Simulation summary

Calculations on the Zn 2p XPS peak of ordered Mg$_{0.5}$Zn$_{0.5}$Se in P$\bar{4}$m2 (reference: zinc, in space group 194) with DFT-r2SCAN yield a binding energy relative to the valence band maximum of 1020.93 eV, a core-level shift of -0.87 eV, a core-level shift excluding final-state screening of -2.16 eV and a final-state part of the XPS binding energy shift of 1.29 eV.
Calculations on ZnLuAlSe$_4$ in I$\bar{4}$ with HSE06+BSE (remark: doubtful) yield a binding energy of the lowest Q = 0 exciton of 0.353 eV and an E$_X$ (lowest bright state) of 3.413 eV.
With DFT-HSE06, we obtain for chalcopyrite ZnGeAs$_2$ a cell volume per atom of 22.8 Å³/atom. Measurements on it find a volume of 22.40 Å³/atom (diffraction).
With DFT-r2SCAN, we obtain for ferroelectric LiNbO$_3$ in R3c an average linear thermal expansivity at T = 300 K of 13.4 ppm/K, a mean α$_L$ (300–1000 K) of 15.3 ppm/K, a fully quasi-harmonic thermal expansion coefficient at 300 K of 14.4 ppm/K, an average Gruneisen parameter at 300 K of 1.50, a thermal pressure coefficient at 300 K of 4.4 MPa/K and a ZPE-induced relative change in equilibrium volume of 1.10 % of volume. Experiment gives it a linear thermal expansion coefficient of 11.1 10⁻⁶/K (polycrystal, 293 K).
With r2SCAN+U, we obtain for the (1 0 3) face of Ruddlesden-Popper Sr$_3$Fe$_2$O$_6$ (top layer Sr, then 2 O, from the bulk band edges) a surface ionization potential (IP) of 3.41 eV.
Calculations on Ca$_2$HgO$_3$ in P$\bar{3}$m1 with DFT-r2SCAN (remark: doubtful: the cell is unstable against strain in DFT) yield a C$_{11}$ of 183.7 GPa, a C$_{12}$ of 103.2 GPa, a C$_{13}$ of 82.47 GPa, a C$_{33}$ of 184.9 GPa and a C$_{44}$ of -48.68 GPa.
With DFT-PBEsol, we obtain for MoB in I4$_1$/amd a wavenumber of the lowest-lying optical phonon at the Brillouin zone centre (negative if imaginary) of 164.4 cm^-1.
Calculations on ordered InSe$_{0.5}$S$_{0.5}$ in P$\bar{6}$m2 with rev-vdW-DF2 yield an enthalpy of formation of -0.53 eV atom⁻¹.
Calculations on Co5Ir in P-62m with DFT-r2SCAN yield an optical absorption per unit volume of a small spherical particle in water between 400 and 700 nm of 9.1 μm²/μm³ and an optical absorption per unit volume of a small spherical particle in water between 700 and 1350 nm of 3.1 μm²/μm³.
With DFT-r2SCAN, we obtain for Na$_2$Ra$_4$W$_2$O$_{11}$ in Amm2 a 5d-projected electron count per W site in the occupied bands of 3.1, a W 5d-band center vs. VBM (occupied states) of -3.77 eV, a 2p-projected electron count per O site in the occupied bands of 5.1 and an O 2p-band center vs. VBM (occupied states) of -1.79 eV.
With r2SCAN+U, we obtain for the (0 1 0) face of VSb$_2$O$_5$ in Pnma (top layer O, then Sb, from the bulk band edges) a surface ionization potential (IP) of 5.68 eV.
Calculations on cubic HoTe (100) grown on cubic GaAs (110) with r2SCAN+rVV10 (remark: this method failed a lab check: work of separation) yield a work of separation of 1.06 J m-2.
With DFT-r2SCAN, we obtain for CaInGa in P-6m2 a C11 of 108 GPa, a C12 of 38.8 GPa, a C13 of 20.5 GPa, a C33 of 81.1 GPa and a C44 of 49.6 GPa.
Calculations on HgCdSe2 in Cm with r2SCAN + SOC (remark: The undoped crystal's own electrons and holes change the coefficient by 10 μV/K or more up to 10¹⁹ per cm³ at 300 K, up to 10¹⁹ at 600 K and up to 10²⁰ at 900 K, and the second set's often at heavier doping and lower temperature too. Those values, of which some even have their sign reversed, hang on the gap, and on giving electrons and holes the same relaxation time. r2SCAN usually makes a gap too narrow. HSE06 gives these bands a gap of 0.54 eV) yield a Seebeck coefficient α at 300 K without doping of -131 μV K⁻¹, a Seebeck coefficient α at 600 K without doping of -98 μV K⁻¹ and a Seebeck coefficient α at 900 K without doping of -84 μV K⁻¹.
With r2SCAN+rVV10, we obtain for C4H16Cl4CuN6 in C2/c a theoretical min. direct gap of 1.31 eV.
Calculations on the point defect Zn$_\text{Pt}$ (site 3 of 4) in Pt$_9$AlSn$_2$ in P4/mmm (1 of 36 replaced) with DFT-HSE06 yield a DOS within ~0.4 eV of E$_F$ of 0.260 states/eV per atom.
Calculations on KSb$_4$F$_{13}$ in I4/m with r2SCAN+rVV10 yield an electron DOS effective mass of 2.7 m_e, a 300 K effective density of conduction-band states N$_C$ of 1.1e+20 cm^-3, an energy difference between the first and second conduction bands of 0.32 eV, a hole effective mass m$_p$* of 6.8 m_e, a valence band DOS mass of 8.0 m_e and a 300 K effective density of valence-band states N$_V$ of 5.7e+20 cm^-3.
With DFT-r2SCAN, we obtain for V$_3$Ni$_{12}$Ga in P4/mmm an enthalpy of formation of -0.22 eV atom⁻¹.
Calculations on the (110) surface of Mg4Ag5Zn in P4/mmm (6.9 Å film) with vdW-DF-cx (remark: doubtful: it includes the strain energy of another functional's geometry) yield a γ$_{surf}$ of 1.20 J m-2.
Calculations on the neutral point defect Vac$_\text{N}$ in Zn$_2$AlO$_2$N in Cmc2$_1$ (N-rich chemical potentials) with DFT-r2SCAN yield a ΔE$_f$ of 3.56 eV.
Calculations on YCuGa$_2$ in Cmmm with DFT-r2SCAN yield a 4d-projected electron count per Y site in the occupied bands of 2.0, an occupied Y 4d band centre relative to E$_F$ of -2.20 eV, a 3d-projected electron count per Cu site in the occupied bands of 9.7, an occupied Cu 3d band centre relative to E$_F$ of -3.61 eV, a 4s-projected electron count per Ga site in the occupied bands of 1.1 and an occupied Ga 4s band centre relative to E$_F$ of -6.82 eV.
Calculations on the point defect Vac$_\text{Y}$ in YIn$_3$S$_6$ in P2$_1$/m (growth conditions most conducive to defect formation) with r2SCAN with HSE06 band edges (remark: further charges may be stable) yield a defect formation energy at the valence band maximum (q = +1) of -0.04 eV, a defect formation energy at the valence band maximum (q = -1) of 1.74 eV and a defect formation energy at the valence band maximum (q = -3) of 4.36 eV.
Calculations on SrF in Fddd with DFT-r2SCAN yield a principal EFG component V$_{zz}$ at the Sr site of 6.55 ×10²¹ V/m², an asymmetry parameter of the electric field gradient at Sr of 0.19, a magnitude of the Sr quadrupole coupling constant of 48.3 MHz, a Sr NQR frequency ν$_{NQR}$ (highest line) of 8.02 MHz, a principal EFG component V$_{zz}$ at the F site of -0.22 ×10²¹ V/m² and an asymmetry parameter of the electric field gradient at F of 0.97.
With r2SCAN+rVV10, we obtain for RuB$_2$ (210) (ruthenium diboride type) covered by Ru (0001) (remark: this method failed its lab check) a work of separation of 4.31 J m-2, an adhesion energy W$_{ad}$ (capped at twice the metal's surface energy) of 4.31 J m-2 and a wetting angle θ of 71 deg.